{"formula": "Cs2AgAuH6", "sg": "I4/mmm, No. 139", "xc": "r2SCAN", "E_f [eV/atom]": -0.18}
{"formula": "Ca4Zn3Ga", "sg": "R-3m, No. 166", "xc": "r2SCAN", "E_f [eV/atom]": -0.30}
{"formula": "Cu4Mn3FeIn8O20", "sg": "Pmm2, No. 25", "xc": "r2SCAN", "E_f [eV/atom]": -1.66}
{"formula": "Mg30MnVO32", "sg": "P4/mmm, No. 123", "xc": "r2SCAN+U", "E_f [eV/atom]": -2.98}
{"formula": "TlAgIrF6", "sg": "C2", "xc": "r2SCAN", "E_f [eV/atom]": -1.67}
{"formula": "GeO2", "sg": "P321", "experiment": "GeO2 (phase not stated): formation enthalpy -538 kJ/mol (298 K)", "xc": "HSE06", "E_f [eV/atom]": -1.62}
{"formula": "CaNb6Sn6", "sg": "P6/mmm", "xc": "r2SCAN+rVV10", "E_f [eV/atom]": -0.31}
{"formula": "B33 HfPt", "sg": "Cmcm, No. 63", "experiment": "formation enthalpy -226 kJ/mol (experimental value quoted from Gachon et al.)", "xc": "r2SCAN", "E_f [eV/atom]": -1.22}